Computed values

[PBE0] GdScO3 (space group Pnma): static dielectric constant = 25.3 [experimental value: static permittivity = 23.8 (capacitance at room temperature)]
[r²SCAN] BaZr3O4F6 (space group Fm-3m): static dielectric constant = 15.7
[HSE06+D3] fluorite CdF2: static dielectric constant = 8.2 [experimental value: static permittivity = 8.33 (fluorite, 298 K)]
[r2SCANh] tetragonal CuAlSnSe4 (space group I-4): static dielectric constant = 9.7
[r2SCAN and r2SCAN+rVV10] rhombohedral AlSiSe (space group R-3m): static dielectric constant = 8.6
[r²SCAN] Sc2AlGaW2O12 (space group P-3): static dielectric constant = 30.9
[r2SCAN and PBEsol+U] tetragonal Cu2MnHfS4 (space group I-42m): static dielectric constant = 10.6
[r²SCAN] monoclinic HfSnSi4O12 (space group C2/c): static dielectric constant = 7.0
[r²SCAN] ZnTeO3 (space group Pbca): static dielectric constant = 11.8
[r2SCAN and r2SCAN+rVV10] rhombohedral GaSiSe (space group R-3m): static dielectric constant = 9.8
[LDA] zinc-blende MgSe: static dielectric constant = 7.2
[r2SCAN+U+rVV10 and HSE06] Cr3O8 (space group C2/m): static dielectric constant = 22.7